Na2H2P2O6·6H2O [C2/c]
functional: r²SCAN+rVV10
remark: without LO-TO splitting
highest Γ-point phonon frequency: 3626 cm⁻¹

MnHg4Se4Te [I-4, #82]
functional: PBEsol
remark: without LO-TO splitting
highest Γ-point phonon frequency: 215 cm⁻¹

BeCdPb2Te4 [P3m1, #156]
functional: PET-OMat-S (machine-learned potential)
remark: without LO-TO splitting
highest Γ-point phonon frequency: 390 cm⁻¹

HIO3 [P212121]
functional: r²SCAN+rVV10
remark: without LO-TO splitting
highest Γ-point phonon frequency: 3150 cm⁻¹

orthorhombic CuGeO3 [Pmma], +1% biaxial strain in the (001) plane
functional: MACE-MPA-0+D3(BJ) (machine-learned potential)
remark: not the ground state; without LO-TO splitting
highest Γ-point phonon frequency: 709 cm⁻¹
experimental value: unstrained CuGeO3 (orthorhombic, non-dimerized, Pmma): highest zone-centre phonon = 890.9 cm⁻¹ (single crystal, inelastic neutron scattering)

PbTi2O5 [Pmmn], at 4.5 GPa
functional: r2SCAN
remark: without LO-TO splitting
highest Γ-point phonon frequency: 786 cm⁻¹

NiAs-type BaO [P6_3/mmc, #194], (11-20)-plane biaxial strain: -3%, cell clamped out of plane
functional: HSE06
remark: without LO-TO splitting
highest Γ-point phonon frequency: 467 cm⁻¹
experimental value: unstrained BaO (Fm-3m): highest zone-centre phonon = 146 cm⁻¹ (infrared TO mode)

PdAl2 [Fm-3m], +1.2% biaxial strain in the (001) plane
functional: r2SCAN
remark: without LO-TO splitting
highest Γ-point phonon frequency: 291 cm⁻¹

GaZnSr [P6_3/mmc, #194]
functional: PBEsol
remark: doubtful: it relaxed to a cell whose proportions differ from the given one's by over 8%; without LO-TO splitting
highest Γ-point phonon frequency: 177 cm⁻¹

CoMn2Ge [F-43m, #216], under biaxial strain of -3% in the (001) plane
functional: PBEsol
remark: doubtful: the cell isn't fully relaxed; without LO-TO splitting
highest Γ-point phonon frequency: 269 cm⁻¹

Ta2Zr2SiGe [Imma, #74], under biaxial strain of +1% in the (001) plane
functional: PET-OMAD-S (machine-learned potential)
remark: without LO-TO splitting
highest Γ-point phonon frequency: 338 cm⁻¹

BaCaAs2O7 [P-1]
functional: r2SCAN
remark: without LO-TO splitting
highest Γ-point phonon frequency: 892 cm⁻¹